| Compound | Space group | System | observed | Theory | Remark | Result |
|---|---|---|---|---|---|---|
| Al₂.₅₃₃Y₁.₄₆₇C₃ | R3̄m | random alloy | - | r²SCAN | The cell didn't keep the structure that is given, since its atoms moved up to 1.5 Å from their sites, so its values are those of a distorted form | mean bond length dav(Al–C) 2.02 Å; mean bond length dav(Y–C) 2.38 Å |
| corundum (aluminum oxide) | - | substitutional Y impurity at the Al site adjacent to a missing O atom | - | HSE | shallow levels aren't counted | lowest stable q -2 e |
| strontium iridium bismuth nitride Sr₂IrBiN | P4/mmm | - | - | r²SCAN+rVV10 | - | average Bader volume of Sr 19.1 Å3; average Bader volume of Ir 28.1 Å3; average Bader volume of Bi 42.7 Å3; average Bader volume of N 13.5 Å3 |
| sodium copper niobium sulfide NaCu₂NbS₄ | Ama2 | - | - | DD-r²SCANH with spin-orbit coupling | - | smallest vertical gap relative to the band gap Eg, both from DD-r2SCANH 0.02 eV |
| C₄H₁₂N₂O₁₀P₂V₂ | P2₁/c | (0 0 1)-oriented surface, terminated by a half-occupied layer of H, with 2 H and VO beneath | - | r²SCAN+U+rVV10 | - | local magnetic moment of the topmost V atoms 0.68 μ_B |
| LiSb₃O₄Br₂ | Amm2 | +1% biaxial strain in the (100) plane | - | r²SCAN | - | calculated minimum direct band gap 2.881 eV |
| Y-Zn-Ga compound YZnGa₃ | I4mm | (1 0 0)-oriented surface, 10.4 Å film | - | r²SCAN | - | ⟨dNN⟩ 2.621 Å; film thickness (nucleus to nucleus) 8.815 Å; closest atom–atom distance 2.379 Å |
| cesium gallium telluride CsGa₅Te₈ | I4̄m2 | temperature: 600, bands: hse06, carriers: holes, doping: 19 | - | AMSET without the carriers' screening of phonons (r²SCAN's bands fitted to HSE06's, with spin-orbit coupling) | - | AMSET thermopower at 600 K for 10¹⁹ cm⁻³ hole doping 447 μV K⁻¹; peak thermoelectric power factor (PF) for holes calculated with AMSET at 600 K 8.6 μW/(cm K²); p-type PF_max (AMSET, best axis, 600 K) 8.9 μW/(cm K²); p-type power factor anisotropy at 600 K (AMSET, best-axis peak over worst-axis value at the same doping) 1.1; dimensionless figure of merit at 600 K, optimized over hole concentration, for an assumed phonon thermal conductivity 0.38 |
| manganese(II) sulfate (MnSO₄) | P1̄ | - | MnSO4 (Cmcm): volume 12.09 Å³/atom (diffraction) | r²SCAN+U | - | volume per atom 13.2 A^3/atom |
| lanthanum yttrium oxide La₃YO₆ | Ia3̄ | holes | - | r²SCAN + SOC | - | maximum S²σ/τ at 300 K 3.7 ×10¹⁰ W/(m K² s); maximum S²σ/τ at 600 K 6.1 ×10¹⁰ W/(m K² s); maximum S²σ/τ at 900 K 7.6 ×10¹⁰ W/(m K² s) |
| Cs3SbBr6 | P42/m | - | - | r²SCAN+rVV10 | - | conduction-band effective mass parallel to the ab plane 1.4 m_e; electron effective mass along [001] 0.43 m_e |
| La3ScS | Pm-3m | - | - | GGA-PBEsol | - | volume per atom 32.9 A^3/atom |